[an estimate of Ce³⁺'s light (PBEsol ΔSCF and a learned potential's force constants)] GdBS3 (Pna21, no. 33): estimated Stokes shift of Ce³⁺ = 0.53 eV, estimated width of each of Ce³⁺'s two emission bands at 300 K = 282 meV
[r2SCAN] Ir2Ni8Mo (P-1, no. 2): field gradient Vzz (Mo) = -6.12 ×10²¹ V/m², field gradient's asymmetry (Mo) = 0.32, quadrupole coupling size (Mo) = 3.25 MHz, highest NQR line (Mo) = 0.958 MHz
[r2SCAN] AgSiF5 (C2/c, no. 15): shear modulus = 10.8 GPa, Young's modulus = 29.8 GPa, Poisson ratio = 0.38, density = 3.95 g/cm³, hydrostatic bulk modulus = 36.2 GPa, universal anisotropy index = 12
[r²SCAN+U] VIn3F6 (Pnnm, no. 58) (remark: has imaginary modes): most imaginary phonon frequency = -34 cm-1, highest phonon frequency = 539 cm-1, highest longitudinal phonon frequency at gamma = 534 cm-1
[r²SCAN+U] VK2Br2F4 (Fmmm, no. 69): rms displacement along one axis at 298 K (K) = 0.164 Å, rms displacement along one axis at 298 K (V) = 0.142 Å, rms displacement along one axis at 298 K (Br) = 0.165 Å, rms displacement along one axis at 298 K (F) = 0.198 Å
[r2SCAN] YTiBr6 (R3) (remark: doubtful: the run may have ended in a false, metastable or unconverged electronic or spin state): density of states within about 0.4 eV of the Fermi level = 0.361 states/eV per atom, spin polarisation near the Fermi level = 99.97 %
[r2SCAN] NaC4N3 (P-1, no. 2): mean electron effective mass = 6.00 electron masses
[HSE06] Rh2SrO4 (Pmmn, no. 59), (001) facet, terminated by half a plane of Rh over Sr, from the bulk band edges: surface electron affinity = 1.4 eV
[HSE06 + spin-orbit coupling] Ga2Th (I41/amd, no. 141), free holes: Seebeck coefficient at 900 K (doping 1e+18 per cm³) = 3 μV/K, Seebeck coefficient at 900 K (doping 1e+19 per cm³) = 7 μV/K, Seebeck coefficient at 900 K (doping 1e+20 per cm³) = 42 μV/K, Seebeck coefficient at 900 K (doping 1e+21 per cm³) = 85 μV/K
[r²SCAN with HSE06 band edges] ordered AgIn0.5Ga0.5S2 (I-4, no. 82), F_S: transition level above valence band (+1/-1) = 1.46 eV, transition level below conduction band (+1/-1) = 0.37 eV
[r2SCAN] Mo3W2Nb2 (C2/m, no. 12): field gradient Vzz (Nb) = 2.23 ×10²¹ V/m², field gradient's asymmetry (Nb) = 0.53, quadrupole coupling size (Nb) = 17.3 MHz, highest NQR line (Nb) = 2.81 MHz, field gradient Vzz (W) = -2.61 ×10²¹ V/m², field gradient's asymmetry (W) = 0.28
[r2SCAN] Ba4SrGa5Sn (P-6m2): shear modulus = 24.6 GPa, Young's modulus = 59.4 GPa, Poisson ratio = 0.21, density = 5.49 g/cm³, hydrostatic bulk modulus = 34.1 GPa, universal anisotropy index = 0.01
[r2SCAN] wurtzite GaN (P63mc), F on N's site next to O on N's site: transition level above valence band (+3/+1) = 1.45 eV
[r2SCAN] Cu–W metallic glass (67 at.% Cu and 33 at.% W) (remark: a learned potential made the glass; the alloy has partly unmixed; some cells are partly ordered): Kubo-Greenwood resistivity at 300 K = 134 μΩ cm
[r2SCAN] Pd2CoS4 (Imma, no. 74): mean interband ε2 from 800 to 2500 nm = 22
[HSE06] hexagonal HoO3H3, free holes: Seebeck coefficient at 300 K (doping 1e+18 per cm³) = 526 μV/K, Seebeck coefficient at 300 K (doping 1e+19 per cm³) = 329 μV/K, Seebeck coefficient at 300 K (doping 1e+20 per cm³) = 150 μV/K, Seebeck coefficient at 300 K (doping 1e+21 per cm³) = 57 μV/K
[HSE06] Ag3In2P3O12 (C2/c, no. 15), (100) facet, terminated by O over O and O, from the bulk band edges: surface ionization energy = 7.3 eV
[r2SCAN] Ti2Ge (I4/mmm, no. 139): formation energy = -0.6 eV per atom
[r²SCAN+rVV10] RbCaBr2F (P4/mmm): energy above hull = 73 meV/atom, cohesive energy = 4.11 eV/atom, density = 3.51 g/cm³
[HSE06] Al2Ag2TeSe3 (C2, no. 5): electronic permittivity = 6.21, refractive index = 2.49, birefringence = 0.068, reflectance below the gap = 0.183, electronic polarisability = 31.1 Å³ per formula unit
[PBEsol] GaZr2N (R-3m, no. 166), at the lattice parameters of Ti2GaN: resistivity times mean free path, ρλ (in the basal plane) = 14.42 10⁻¹⁶ Ω m², resistivity times mean free path, ρλ (along c) = 15.39 10⁻¹⁶ Ω m²
[r2SCAN] LiH (Fm-3m, no. 225), 300 K: lattice thermal conductivity = 23 W/(m K), isotopically pure lattice thermal conductivity = 27 W/(m K), lattice thermal conductivity in 100 nm grains = 16 W/(m K), lattice thermal diffusivity = 8.1 mm²/s, isochoric heat capacity = 2.77 MJ/(m³ K), heat capacity weighted anharmonic linewidth percent of frequency = 2.7 [lab value: thermal conductivity = 0.15 W/(cm K) (rocksalt, 298 K)]
[DD-r²SCANH] vacancy-ordered double perovskite HfCs2I6: calculated band gap = 4.1 eV
[r2SCAN] CuRh2Ni5 (I4/mmm, no. 139): formation energy = 0.0 eV per atom